First-principles data

Fe3NiB4 (space group Pmn21); DFT-PBEsol; net spin moment 0.29 μ_B/atom
KBa2NPo (space group Cmcm, #63); r2SCAN+rVV10; net spin moment 0.00 μ_B/atom
SrCaSi (space group Pnma); r2SCAN+rVV10; net spin moment 0.00 μ_B/atom
Mn2Ga5 (space group P4/mbm, #127); DFT-PBE; net spin moment 0.63 μ_B/atom [experiment: saturation moment per atom 0.3871 μB (magnetisation measurement)]
CaMn2N2 (space group P-3m1, #164); r2SCAN+rVV10; net spin moment 0.00 μ_B/atom
Cs2Ba2SnTe (space group P2_1/m, #11); DFT (r2SCAN); net spin moment 0.00 μ_B/atom
ordered Sr0.5Ca0.5Tl7 (space group P-6m2, #187); DFT (r2SCAN); net spin moment 0.00 μ_B/atom
KCu2VSe4 (space group Ama2, #40); r2SCAN+rVV10; net spin moment 0.00 μ_B/atom
KMn2O3(OH) (space group P2_1/m, #11); r2SCAN+U+rVV10; net spin moment 0.00 μ_B/atom
LiHS·H2O (space group Cmc2_1, #36); optB86b-vdW; net spin moment 0.00 μ_B/atom
PbBi2O5 (space group C2/c, #15); DFT-PBE; net spin moment 0.00 μ_B/atom
La2Rh5B4 (space group Fmmm, #69); DFT (r2SCAN); net spin moment 0.00 μ_B/atom
Ti2GaC MAX phase; DFT (r2SCAN); net spin moment 0.00 μ_B/atom
Ni2MnAl (space group Fm-3m, #225); DFT-PBE; net spin moment 1.03 μ_B/atom
LiCa2C3H (space group P4/mbm, #127); DFT (r2SCAN); net spin moment 0.00 μ_B/atom
Cs2NiO2 (space group I4/mmm, #139); DFT-PBE; net spin moment 0.00 μ_B/atom
tetragonal dysprosium niobate; DFT (r2SCAN) (remark: 4f moments left out); net spin moment 0.00 μ_B/atom
KNa3(SO4)2 (space group P-3m1); r2SCAN+rVV10; net spin moment 0.00 μ_B/atom
MnO (manganese(II) oxide) (space group P-43m, #215); r2SCAN+U; net spin moment 1.25 μ_B/atom
Ir4ZnAl3 (space group Im-3m, #229); DFT-PBEsol; net spin moment 0.00 μ_B/atom
RbMn(OH)4 (space group P-1, #2); r2SCAN+U+rVV10; net spin moment 0.00 μ_B/atom
KIO3 (potassium iodate) (space group Pna2_1, #33); r2SCAN+rVV10; net spin moment 0.00 μ_B/atom
WO3 (tungsten(VI) oxide) (space group R3c, #161); r2SCAN+D4; net spin moment 0.00 μ_B/atom
CaCd2Sb2 (space group P6_3/mmc, #194); r2SCAN+rVV10; net spin moment 0.00 μ_B/atom